DFT results

formula & symmetry & system & theory & remark & result & experimental value \\
\hline
CeIrPH & P4/nmm & - & r²SCAN & - & theoretical density 9.57 g cm⁻³; formation energy ΔE_cp relative to the most competing phases 70 meV atom⁻¹; cohesive energy of the solid 5.22 eV atom⁻¹; density of states at the Fermi level 0.20 per eV per atom & - \\
hexagonal Ga₃Ge₂RuZr₃ & P6̄2m & - & r²SCAN & - & minimum Ru–Ga interatomic distance 2.57 angstrom; minimum Ga–Ge interatomic distance 2.61 angstrom; minimum Zr–Ru interatomic distance 2.75 angstrom & - \\
tetragonal TiV₂ (001) & I4/mmm & - & GGA-PBEsol & - & surface energy per unit area 2.08 J/m² & - \\
monoclinic Al₃AuY₂ & Cm & - & r²SCAN & - & partial DOS of Y 4d states at E_F per eV and Y atom 0.83; partial DOS of Au 5d states at E_F per eV and Au atom 0.084; partial DOS of Al 3p states at E_F per eV and Al atom 0.25 & - \\
cubic Co₂Se₄Zn & Fd3̄m & - & r²SCAN+SOC & The undoped crystal's own electrons and holes change the coefficient by 10 μV/K or more up to 10¹⁸ per cm³ at 300 K, up to 10²⁰ at 600 K and up to 10²⁰ at 900 K, and the second set's often at heavier doping and lower temperature too. Those values, of which some even have their sign reversed, hang on the gap, and on giving electrons and holes the same relaxation time. r2SCAN usually makes a gap too narrow. HSE06 gives these bands a gap of 0.91 eV & intrinsic thermopower at 300 K with a scattering rate proportional to the density of states -221 μV/K; intrinsic thermopower at 600 K with a scattering rate proportional to the density of states -44 μV/K; intrinsic thermopower at 900 K with a scattering rate proportional to the density of states -9 μV/K & - \\
tetragonal RuTa₂Zr₂ & I4/mmm & at the lattice parameters of Ta₂Nb₂Ru & DFT-LDA & - & theoretical band-gap energy 0.00 eV & - \\
hexagonal LaRh₆Sb₃Si & P6̄m2 & - & r²SCAN & - & resistivity × MFP, worst axis 18.9 ×10⁻¹⁶ Ω m² & - \\
monoclinic CaCl₂Co₄O₁₂Te₄ & C2/c & - & r²SCAN+U+rVV10 & - & second-order elastic constant C44 22.8 GPa; second-order elastic constant C55 21.1 GPa; second-order elastic constant C66 20.7 GPa; second-order elastic constant C15 -10.2 GPa; second-order elastic constant C25 -1.0 GPa; second-order elastic constant C35 -9.8 GPa & - \\
scandium phosphide on β-Ga₂O₃(100) & - & - & r²SCAN & - & interface energy -1.88 J/m² & - \\
orthorhombic CaS₄Y₂ & Pnma & neutral calcium vacancy, Ca-rich conditions & r²SCAN & - & total magnetic moment change ΔM 0.0 Bohr magnetons & - \\
Mg₂NF(001)/neodymium nitride (100) stack & - & - & r²SCAN+rVV10 & - & work per unit area to separate the interface into two free surfaces 0.78 J/m²; shortest distance across the interface 2.27 angstrom; interfacial dipole -0.20 eV & - \\
monoclinic AlCu₂GaS₂Se₂ (110) & C2 & Se termination above Ga, from the bulk band edges & r²SCAN & - & surface ionization energy 5.37 eV & - \\
ScCoAl4 & Cmcm & - & r²SCAN & - & C_abs/V of a small sphere in water (400–700 nm) 12 μm²/μm³; C_abs/V of a small sphere in water (700–1350 nm) 4.5 μm²/μm³ & - \\
Pd8Ni3Pt & P1 & +0.8% uniaxial strain along [100] & EAM (force field) & - & E(ε) − E(0) 0.338 meV atom⁻¹; uniaxial stress σ (positive in tension) 0.967 GPa & - \\
zinc-blende SZn & F4̄3m & - & PET-OMAD-S (machine-learned potential) & - & V/N 19.2 A^3/atom & volume = 19.78 Å³/atom (diffraction) \\
trigonal AcH₂I & P3̄m1 & - & r²SCAN+rVV10 & - & electric field gradient V_zz at Ac 9.92 ×10²¹ V/m²; asymmetry parameter of the electric field gradient at Ac 0.00; electric field gradient V_zz at I 5.41 ×10²¹ V/m²; asymmetry parameter of the electric field gradient at I 0.00; absolute value of the nuclear quadrupole coupling constant of iodine 89.9 MHz; highest NQR transition frequency for I 27.0 MHz & - \\